When tetragonal PbTiO3 (space group P4mm) is calculated with hybrid DFT (HSE06), the calculated band gap is 3.19 eV.
When MoSi2-type TaNi₂ is calculated with DFT (r2SCAN), the phonon-limited resistivity at 300 K along the best direction is 17.17 μΩ cm, the ratio of the highest to the lowest resistivity by direction is 1.21, the phonon-limited resistivity at 77 K by Ziman's formula in r2SCAN is 2.85 μΩ cm, the rise of the phonon-limited resistivity with temperature at 300 K in r2SCAN is 0.36 % per K, the Drude lifetime of the electrons at 300 K in r2SCAN is 14.7 fs and the plasma energy in r2SCAN is 4.27 eV.
We ran DFT (r2SCAN) on MoMnP (space group Pnma) and found that its bulk modulus is 200 GPa.
When RbNaMn2As2 (space group P4/nmm) is calculated with DFT (r2SCAN), the volume is 23.7 Å³ per atom.
When ordered Sc₀.₅Al₀.₅N (space group P3m1, No. 156) is calculated with DFT (LDA), the lowest optical phonon at the zone centre (negative if imaginary) is 217.9 cm⁻¹.
When Mg₂AgAuSb₂ (space group P4̄m2, No. 115) is calculated with DFT (LDA), the density of states within about 0.4 eV of the Fermi level is 0.149 states/eV per atom and the energy of mixing from MgAgSb and MgAuSb in the F-43m structure is 1.013 meV/atom.
When Li4TlY3O8 (space group P-4m2) is calculated with DFT (r2SCAN), the density is 5.25 g/cm³, the energy above competing phases is 41 meV/atom and the cohesive energy is 5.38 eV/atom.
We ran DFT-PBEsol on PdAuSn₂ (space group P3̄m1, No. 164) (+2% uniaxial strain along [0001], other dimensions held) and found that its mean distance to the nearest neighbour is 2.773 Å, its shortest distance from Pd to its first shell of neighbours is 2.751 Å and its longest distance from Pd to its first shell of neighbours is 2.851 Å.
We ran DFT (LDA) on BaCd₃O₄ (space group Pm3̄m, No. 221) (remark: doubtful: the cell and its end members may not have kept one structure) and found that its energy of mixing from CdO and BaO in the Fm-3m structure is 196.1 meV/atom.
We ran DFT-PBEsol on CdTe (cadmium telluride) (space group Cmc2₁, No. 36) and found that its mean electron mass is 0.06 electron masses. Measurements on CdTe (F-43m) find an electron mass of 0.11 m_e (density-of-states).
When Be₂VN₃ (space group Pna2₁, No. 33) is calculated with DFT (r2SCAN), the density is 3.54 g/cm³ and the cohesive energy is 5.52 eV/atom.
We ran DFT (r2SCAN) on Ni₃Fe₂GeO₈ (space group R3̄m, No. 166) and found that its net moment is 0.29 μB per atom.
When La₃GaN (space group Cmcm, No. 63) is calculated with DFT (r2SCAN), the largest atomic moment is 0.10 μB, the magnetisation is 0.08 T and the size of the spin polarisation at Fermi level is 30 %.
When NaCa₂N (space group P6₃/mmc, No. 194) is calculated with DFT (r2SCAN), the volume is 26.8 Å³ per atom.
When Pb₃Ta₂Nb₂O₁₃ (space group Cm, No. 8) is calculated with DFT (r2SCAN), the density is 7.67 g/cm³, the energy above competing phases is 11 meV/atom and the cohesive energy is 6.26 eV/atom.
When CsHSO4 (space group P1) is calculated with DFT (r2SCAN), the volume is 16.3 Å³ per atom. In the lab, CsHSO4 (P21/c) shows a volume of 16.34 Å³/atom (diffraction).